Formula	Symmetry	System	Method	Remark	Result	expt.
SrNdAgSe2S	Cmcm	-	r²SCAN+rVV10 shifted to the HSE06 gap	4f levels left out	computed onset above band gap 0.49 eV; onset of direct absorption at 10 per μm 3.23 eV; direct absorption at 589 nm 0.00 per μm; efficiency of an ideal solar cell 0.5 μm thick by direct absorption 8.5 %	-
PbCrTeO6	C2	-	r²SCAN	-	Curie Weiss temperature -8.9 K	-
C<sub>6</sub>H<sub>17</sub>NO<sub>2</sub>P<sub>2</sub>	P-1	-	r²SCAN+rVV10	-	nearest neighbours (H–N) 1.02 Å; nearest neighbours (C–H) 1.09 Å; nearest neighbours (P–O) 1.50 Å	-
Te2O5	P21	(100) surface, ending in O over O, from the bulk band edges	r²SCAN	-	surface ionization energy 8.88 eV	-
Cu2 S1 Se3 Si1 Zn1	Cm	-	r²SCAN	signs depend on the cell's orientation	piezoelectric strain coefficient (d31) -0.1 pC/N; piezoelectric strain coefficient (d32) 0.2 pC/N; piezoelectric strain coefficient (d33) 0.7 pC/N; piezoelectric strain coefficient (d35) 0.0 pC/N	-
HfTa4B6	Cmmm	-	r²SCAN	-	mean interband ε2 from 800 to 2500 nm 40	-
O5 Pr1 Sc1 Si1	C2/c	-	r²SCAN	-	density 4.62 g/cm³	-
P3 Sc4 Te1	P6<sub>3</sub>/mmc	-	r²SCAN	-	electrons per atom (filled shells, Sc 3d) 1.8; electrons per atom (filled shells, P 3p) 4.1; band centre from the Fermi level (filled shells, P 3p) -3.22 eV; electrons per atom (filled shells, Te 5s) 1.7; band centre from the Fermi level (filled shells, Te 5s) -12.26 eV; electrons per atom (filled shells, Te 5p) 4.6	-
TlPbI3	Cmcm	-	r²SCAN shifted to the HSE06 gap + spin-orbit coupling	-	refractive index at long wavelengths 2.60; electronic permittivity 6.78; refractive index at 589 nm 3.04; birefringence at long wavelengths 0.100; birefringence at 589 nm 0.181; onset of direct absorption at 1 per μm 2.17 eV	-
F2 H8 N1 P1	F-43m	-	G0W0+BSE	-	binding energy of the lowest direct exciton 1.318 eV; energy of the lowest bright exciton 7.234 eV; refractive index at 589 nm with excitons 1.701	-
Ga2 Ru1 Sc1	P2<sub>1</sub>/m	-	r²SCAN	-	elastic constant (C11) 224 GPa; elastic constant (C12) 105 GPa; elastic constant (C13) 85.3 GPa; elastic constant (C22) 158 GPa; elastic constant (C23) 96.6 GPa; elastic constant (C33) 193 GPa	-
RbCaVI2Cl4	C2	spins alternating (110) planes	GGA-PBEsol	-	density 3.183 g/cm³; mean distance to the nearest neighbour 2.588 Å	-
Mg1 Ni1 Tb1	Cmcm	-	r²SCAN	-	mean Bader charge (Tb) 1.29 e; mean Bader charge (Mg) 0.26 e; mean Bader charge (Ni) -1.54 e	-
Au2 Ba2 Sb1	C2/m	-	r²SCAN+rVV10	-	states at the Fermi level 0.39 per eV per atom	-
Al9 Nb2 Ta1	Fmmm	-	r²SCAN+SOC	-	volume 15.7 Å³/atom	-
Hg3 Rb2 S4	Ibam	native S interstitial, under the most favorable growth conditions for the defect	r²SCAN+rVV10 with HSE06 band edges	-	formation energy with Fermi level at valence band top (charge +2) -0.76 eV; formation energy with Fermi level at valence band top (charge +1) 0.22 eV; formation energy with Fermi level at valence band top (charge 0) 0.84 eV; formation energy with Fermi level at valence band top (charge -2) 5.84 eV	-
L12 Pt<sub>3</sub>Ag	Pm-3m	uniaxially strained by -0.5% along [110]	EAM (force field)	-	energy relative to the unstrained cell 0.232 meV/atom; uniaxial stress, positive in tension -0.997 GPa	-
non-crystalline Ge<sub>29</sub>Sb<sub>24</sub>Se<sub>37</sub>Te<sub>10</sub>	-	-	r²SCAN+rVV10	a learned potential made the glass	density 5.210 g/cm³; Young's modulus 26.559 GPa; mean coordination 2.860; mean bond length 2.598 Å; formation energy -0.074 eV/atom	-
Zr4GeTe5	C2/m	-	r²SCAN+rVV10	-	shear modulus 38 GPa; Young's modulus 93 GPa	-
chalcopyrite CuGaSe2	I-42d	-	revPBE	-	isotropic shear modulus 27.8 GPa; isotropic Young's modulus 71.2 GPa; isotropic Poisson's ratio 0.282; elastic constant C11 78.0 GPa; elastic constant C12 42.6 GPa; elastic constant C13 42.9 GPa	-
La2Zn3	P-3m1	-	mTASK	-	density of states within about 0.2 eV of the Fermi level 0.625 states/eV per atom	-
Cl4 Si1	I-43m	at a pressure of 0.5 GPa	HSE06+D3	-	computed band gap 7.21 eV	-
B2 C1 Co2 Pr1(001) slab	I4/mmm	top layer a half-occupied layer of PrC, then B	r²SCAN	-	outer atoms move out from slab middle (C) -0.94 Å; outer atoms move out from slab middle (Pr) -0.24 Å	-
Bi1 N1 Sr4 Te1	Cmcm	-	r²SCAN+rVV10	-	nearest neighbours (Sr–N) 2.55 Å; nearest neighbours (Sr–Bi) 3.36 Å; nearest neighbours (Sr–Te) 3.43 Å	-
PbIn2CrF8	P-1	-	r²SCAN+U	-	electron mass (at 12° from c) 0.44 m_e; electron mass (at 7° from a) 1.0 m_e; electron mass (at 14° from the normal to the ac plane) 1.5 m_e	-
Cu1 Pt4	R-3m	-	r²SCAN	-	states at the Fermi level 1.20 per eV per atom	-
Ga3 Gd5	P4/ncc	-	r²SCAN	-	interband ε2 (3 eV) 9.7; interband ε2 (5 eV) 7.3	-
Li1 N1 Zn1	F-43m	-	r²SCAN	-	lattice constant a 4.870 Å	a = 4.877 Å (C1_b, ordered)
perovskite BaSnO<sub>3</sub>	-	-	revPBE	-	bulk modulus 124 GPa	bulk modulus 145.8 GPa (polycrystal, 95% dense, ultrasonic pulse-echo)
K3 O6 Rh1 Sr2	C2/m	-	r²SCAN shifted to the HSE06 gap	-	refractive index at 589 nm (along b) 0.93; refractive index at 589 nm (at 3° from a) 1.81; refractive index at 589 nm (nearly perpendicular to the ab plane) 2.32	-
Se6 Sn1 Ti2	P-31m	-	DFT-LDA	-	density of states within about 0.2 eV of the Fermi level 0.382 states/eV per atom	-
Cu1 O7 Sr1 V2	Pnma	-	r²SCAN+U	-	mean Bader charge (Sr) 1.69 e; mean Bader charge (Cu) 1.31 e; mean Bader charge (V) 2.27 e; mean Bader charge (O) -1.08 e	-